First-principles data

| Crystal | Space group | Case | Theory | Remark | Atomic volume [Å^3/atom] | observed |
|---|---|---|---|---|---|---|
| cubic Ca1 P1 | Fm-3m, No. 225 | - | r2SCAN | - | 25.1 | - |
| monoclinic Ca1 H1 P1 | P2_1/m, No. 11 | - | r2SCAN | - | 17.8 | - |
| cubic Nb1 Zn7 | Fm-3m, No. 225 | - | r2SCAN | - | 14.9 | - |
| monoclinic Fe1 Ni1 Pt8 | P2/m, No. 10 | - | PBEsol | - | 14.4 | - |
| rhombohedral Ag4 La1 Mg2 Y1 | R-3m, No. 166 | - | r2SCAN | - | 22.6 | - |
| tetragonal O5 Se1 Sn2 | P-42_1c, No. 114 | - | PBEsol | - | 18.0 | - |
| CsLiMnTe2 | I-4m2 | +0.8% biaxial strain in the (001) plane | HSE06 | not the ground state | 33.8 | - |
| monoclinic In1 Ni2 S1 Se2 | Cc, No. 9 | - | r2SCAN | - | 21.2 | - |
| monoclinic Ag2 F6 P1 | C2/c, No. 15 | - | r2SCAN | - | 13.5 | - |
| cubic K2 Nb1 O6 Ru1 | Fm-3m, No. 225 | - | SevenNet-0 (machine-learned potential) | - | 12.8 | - |
| Ag2ScGaSSe3 | P1 | - | PET-OMat-S (machine-learned potential) | - | 26.0 | - |
| orthorhombic Bi2 O5 Zr1 | Pnma, No. 62 | - | r2SCAN | - | 13.4 | - |
| orthorhombic Ca1 O4 Sc2 | Cmcm, No. 63 | - | r2SCAN | - | 11.8 | Ca1 O4 Sc2 (Pnma): volume 11.80 Å³/atom (diffraction) |
| tetragonal Ge1 Si1 Ta2 V2 | P4mm, No. 99 | - | SevenNet-0 (machine-learned potential) | - | 15.1 | - |
| columbite CoNb2O6 | - | - | PBE0 | - | 11.3 | volume 11.32 Å³/atom (diffraction) |
| cubic Cu1 Se1 | F-43m, No. 216 | - | r2SCAN+rVV10 | - | 19.9 | Cu1 Se1 (P63/mmc): volume 19.31 Å³/atom (diffraction) |
| tetragonal Bi1 Br1 Ca4 Te2 | I4/mmm, No. 139 | - | HSEsol | - | 31.3 | - |
| hexagonal V | P6_3/mmc, No. 194 | - | MS0 | - | 13.7 | V (Im-3m): volume 13.73 Å³/atom (diffraction) |
| cubic GaSb | - | at p = 4 GPa | LDA | - | 26.0 | - |
| hexagonal O1 Ti1 | P-6m2, No. 187 | - | r2SCAN+rVV10 | - | 9.6 | O1 Ti1 (Fm-3m): volume 9.11 Å³/atom (diffraction) |
| SrCaNd2Co4 | Pm | - | r2SCAN | - | 26.1 | - |
| rhombohedral C2 K2 Mg1 O6 | R-3m, No. 166 | - | LAK | - | 11.9 | - |
| tetragonal Mg1 N1 O1 Sc1 | P4/mmm, No. 123 | - | WC | - | 10.5 | - |
| cubic Ir7 Sb1 | Fm-3m, No. 225 | - | PET-OMat-S (machine-learned potential) | - | 15.1 | - |
| Pb0.633Hg0.367Te | Fm-3m, No. 225 | randomly substituted solid solution | r2SCAN+rVV10 | - | 33.0 | - |
| triclinic Bi3 Na1 O10 V2 | P1, No. 1 | - | r2SCAN | - | 15.0 | volume 14.93 Å³/atom (diffraction) |
| tetragonal Ni1 Pt1 Rh1 Zn1 | I-4m2, No. 119 | - | r2SCAN | - | 13.3 | - |
| rhombohedral Co2 Fe2 Mn3 | R3m, No. 160 | -0.5% biaxial strain parallel to (0001) | PBEsol | - | 10.0 | - |
| tetragonal Cl3 Li7 O2 | I4/mmm, No. 139 | - | r2SCAN | - | 12.4 | - |
| monoclinic Ru1 Sb1 Te1 | P2_1, No. 4 | - | r2SCAN | - | 22.4 | - |
| monoclinic Po5 Rb2 | C2/m, No. 12 | - | r2SCAN+rVV10 | - | 42.0 | - |
| rhombohedral Co2 Ni1 Ta1 | R-3m, No. 166 | - | r2SCAN | - | 11.8 | - |